Computed values

Calculations on CeCo2P2 [I4/mmm] with DFT-r2SCAN yield a total solar absorptance of an opaque surface of 46 %, a visible transmittance T_vis at a film thickness of 10 nm of 21 %, a width of the hyperbolic region of 0.00 eV and an avg. Im ε_inter for λ from 800 to 2500 nm of 33.
With DFT-PBEsol, we obtain for CoPd [R-3m] a M_orb for the most magnetic atomic species of 0.102 μB.
With r²SCAN+U, we obtain for SrMg30CrO32 [P4/mmm] a m* of holes parallel to the (001) plane of 29 m₀.
Calculations on CaPd2P2 [I4/mmm] with DFT-r2SCAN yield a plasma frequency of 5.1 eV, a square root of the mean-square Fermi velocity of 0.69 ×10⁶ m/s, a spin-summed density of states at the Fermi energy of 0.35 per eV per atom, an EPC constant λ of 0.47, an electron-phonon coupling parameter for transport of 0.48 and a phonon energy at 50% of the integrated transport EPC strength λ_tr of 12 meV. Measurements on it find an electron–phonon coupling constant of 0.46 (single crystal, by McMillan's formula).
With DFT-r2SCAN, we obtain for triclinic Mn4Al11 a calculated E_gap of 0.00 eV.
Calculations on Sc5Ru4Rh [P4/mmm] with DFT-PBEsol yield a formation energy from the elements of -0.61 eV per atom.
Calculations on hole carriers in Ba(BF4)F [Pmn21] with r²SCAN+SOC (remark: The holes are so heavy that they may hop rather than move in bands, which the calculation assumes) yield a peak τ-scaled power factor σS²/τ at 300 K of 8.0 ×10¹⁰ W/(m K² s), a peak τ-scaled power factor σS²/τ at 600 K of 6.5 ×10¹⁰ W/(m K² s) and a peak τ-scaled power factor σS²/τ at 900 K of 5.7 ×10¹⁰ W/(m K² s).
With HISS, we obtain for a (010)-oriented surface of Ir5Rh4 [Immm] (t_film = 8.1 Å) a calculated E_gap of 0.00 eV.
Calculations on Sc3ZrO [Cm] with r²SCAN+rVV10 yield a maximum local moment m_max of 0.51 μB, a spontaneous magnetization of 0.00 T, a magnitude of the spin polarisation P at the Fermi energy of 0.00 % and a magnetic energy difference ΔE = E_other − E_FM (lowest-energy other order) of -22 meV per magnetic atom.
Calculations on In6Si2O7 [P-3] with DFT-HSE06 yield a calculated minimum vertical gap between the valence and conduction bands of 0.99 eV.
Calculations on Mg3ZnSi3As6Se [R3] with r²SCANh yield a magnetic moment per atom of 0.00 Bohr magnetons per atom.
With DFT-HSE06, we obtain for LiFePtO4 [Imma] a calculated E_gap of 2.72 eV.
With DFT-r2SCAN, we obtain for pyrochlore lutetium titanate (+1% axial strain along [001] at fixed cross-section) a mean distance to the closest neighbouring atom of 2.013 Å, a shortest Ti–X distance (X in the first shell) of 1.952 Å and a longest Ti–neighbour distance in the first coordination sphere of 1.956 Å.
Calculations on ScMg2Au3 [P-3m1] with DFT-r2SCAN yield a Drude plasma frequency of 5.57 eV, a Fermi velocity v_F (rms) of 7.30 ×10⁵ m/s, a ρλ of 12.3 ×10⁻¹⁶ Ω m², an ω_p,min of 5.51 eV, a largest intraband plasma frequency of 5.60 eV and a product of resistivity and electron mean free path along the most favourable axis of 12.2 ×10⁻¹⁶ Ω m².
Calculations on TlCuHfSe3 [Cmcm] with DFT-r2SCAN yield a theoretical density of 7.93 g/cc, an energy relative to the most stable decomposition products of -12 meV atom⁻¹ and an atomization energy per atom of 4.34 eV per atom.
Calculations on Cr2Ga2SeS5 [Cm] (opposite spins on successive (001) layers) with DFT (LDA) yield a largest on-site spin moment of 2.724 μB and an energy relative to the FM-initialized state of 1.44 meV per Cr atom.
With DFT-r2SCAN, we obtain for La4Rh2Sn [Cc] a PDOS(E_F) of lanthanum 5d orbitals per eV per atom of La of 0.75, a PDOS(E_F) of lanthanum 4f orbitals per eV per atom of La of 0.068, a PDOS(E_F) of rhodium 4d orbitals per eV per atom of Rh of 0.20, a PDOS(E_F) of tin 5s orbitals per eV per atom of Sn of 0.018 and a PDOS(E_F) of tin 5p orbitals per eV per atom of Sn of 0.35.
Calculations on ScNi2As2 [P4/nmm] with DFT-r2SCAN yield a magnetic moment per atom of 0.00 Bohr magnetons per atom.
Calculations on BiAuSeS [R3m] with r²SCAN shifted to the HSE06 gap+SOC yield a refractive index at 589 nm (E ⊥ c) of 4.08 and a real part of the refractive index for E ∥ c at 589 nm of 4.43.
With r²SCAN+D3(BJ), we obtain for HfZrTiTe6 [Cm] a density of states N(E) averaged over approximately E_F ± 0.2 eV of 0.279 states/eV per atom.
With DFT-r2SCAN, we obtain for Mg2Rh4GaGe [P4/mmm] a theoretical density of 9.04 g/cc, an energy relative to the most stable decomposition products of -15 meV atom⁻¹, an atomization energy per atom of 4.70 eV per atom and a total DOS at the Fermi energy of 0.19 per eV per atom.
With r²SCAN+SOC, we obtain for strontium disilicide [P4332] (remark: The undoped crystal's own electrons and holes change the coefficient by 10 μV/K or more up to 10²⁰ per cm³ at 300 K, up to 10²⁰ at 600 K and up to 10²⁰ at 900 K, and the second set's often at heavier doping and lower temperature too. Those values hang on the overlap, and on giving electrons and holes the same relaxation time. r2SCAN can close a real gap. HSE06 gives these bands a gap of 0.05 eV) an intrinsic thermopower at 300 K with a scattering rate proportional to the density of states of 91 μV/K, an intrinsic thermopower at 600 K with a scattering rate proportional to the density of states of 72 μV/K and an intrinsic thermopower at 900 K with a scattering rate proportional to the density of states of 73 μV/K.
With DFT-r2SCAN, we obtain for BaAg(SeO4)2 [P-1] (remark: without LO-TO splitting) a top zone-centre optical mode of 893 cm⁻¹.
Calculations on Li2NdReN4 [Pmn21] with DFT-r2SCAN yield a formation energy from the elements of -0.93 eV per atom.
With r²SCAN+SOC, we obtain for CB electrons in Sr5Bi3F [I4/mcm] (remark: The undoped crystal's own electrons and holes change the coefficient by 10 μV/K or more up to 10¹⁸ per cm³ at 300 K, up to 10¹⁹ at 600 K and up to 10²⁰ at 900 K, and the second set's often at heavier doping and lower temperature too. Those values, of which some even have their sign reversed, hang on the gap, and on giving electrons and holes the same relaxation time. r2SCAN usually makes a gap too narrow. HSE06 gives these bands a gap of 0.01 eV) a max. power factor/τ (Seebeck magnitude ≥ 100 μV/K, T = 300 K) of 0.89 ×10¹⁰ W/(m K² s).
With r²SCAN+rVV10, we obtain for Ru2P2Se [P21/c] an average volume per atom of 15.3 Å³ per atom.
With r²SCAN+rVV10, we obtain for NbSeS [P-3m1] an average volume per atom of 21.0 Å³ per atom.
Calculations on MoCo2Rh [Amm2] with DFT-r2SCAN yield a PDOS(E_F) of molybdenum 4d orbitals per eV per atom of Mo of 0.49, a PDOS(E_F) of cobalt 3d orbitals per eV per atom of Co of 0.62 and a PDOS(E_F) of rhodium 4d orbitals per eV per atom of Rh of 0.36.
Calculations on ZrSI [Pmmn] with r²SCAN+rVV10 yield an exfoliation energy per unit area of 16.6 meV/Å².
With r²SCAN+rVV10, we obtain for AuInZrTe3 [P21/m] a formation energy from the elements of -0.59 eV per atom.
With DFT-r2SCAN, we obtain for CaCuSbSe3 [P21/m] a calculated minimum direct band gap with spin-orbit coupling of 0.77 eV.
Calculations on the (101) surface of Gd2Au5Al10Si2 [I4/mmm] (ending in Al over Au and Si) with DFT-r2SCAN yield an isotropic surface stress f (tensile positive) of 0.9 N/m.